AlTa2 [No. 194] by LDA => calculated bandgap energy 0.00 eV; vs observed: AlTa2 (P42/mnm): band gap 0 eV (metallic, no gap)
Zn5SeS4 [P3m1] by HSE06 => calculated bandgap energy 2.79 eV
MgAgSn [I4/mmm] by LDA => calculated bandgap energy 0.00 eV
GaAl7P2As6 [No. 25] by PBEsol => calculated bandgap energy 1.17 eV
Ti8MnWCo2 [C2/m], +3% shear strain between [100] and [010] by HSE06 => calculated bandgap energy 0.00 eV
Ba2RuO5 [P4/mmm] by r2SCAN => calculated bandgap energy 0.00 eV
WCoSmNaO6 [No. 4] by HSE06 (remark: 4f levels left out) => calculated bandgap energy 3.57 eV
CdMgPo2 [No. 160] by HSE06 => calculated bandgap energy 0.88 eV
La4SnS3 [I4/mmm] by HSE06 => calculated bandgap energy 0.00 eV
Mo2C (dimolybdenum carbide) [No. 162] by r2SCAN => calculated bandgap energy 0.00 eV; vs observed: MoC0.5 (alloy, β, hexagonal, P63/mmc): band gap 0 eV (a metal, no gap)
AlGaSc2N4 [No. 123], -2.4% equibiaxial strain in (001) by HSE06 => calculated bandgap energy 1.49 eV
CdSe1−xSx (x = 0.257) [No. 216], random alloy by HSE06 => calculated bandgap energy 1.65 eV
CaNa6I8 [No. 225] by HSE06 => calculated bandgap energy 4.88 eV
Mg2SrBa [No. 225] by r2SCAN => calculated bandgap energy 0.00 eV
CaScAsO [Pmma] by HSE06 => calculated bandgap energy 0.47 eV
BeO [P42/mnm] by GW (G₀W₀@r2SCAN) => calculated bandgap energy 10.21 eV; vs observed: BeO (wurtzite, P63mc): band gap 10.6 eV
Mg2Zn3S2O3 [P1] by HSE06 => calculated bandgap energy 2.96 eV
NbInSr2O6 [No. 14] by HSE06 => calculated bandgap energy 5.28 eV
ScIn2N3 [Immm] by LAK => calculated bandgap energy 1.44 eV
GaAl2AsBi2 [No. 156], at the lattice parameters of GaAl2AsSb2 by rSCAN => calculated bandgap energy 0.00 eV
HgCa2Br6 [No. 12], sheet, 2L by HSE12s+SOC => calculated bandgap energy 3.32 eV
CrSn3Br2Cl6 [C2/m] by r2SCAN+U+rVV10 => calculated bandgap energy 1.01 eV
AuZnF5 [No. 2] by HSE06 => calculated bandgap energy 3.84 eV
ZnCoMnMo [No. 216] by PBEsol+DMFT => calculated bandgap energy 0.00 eV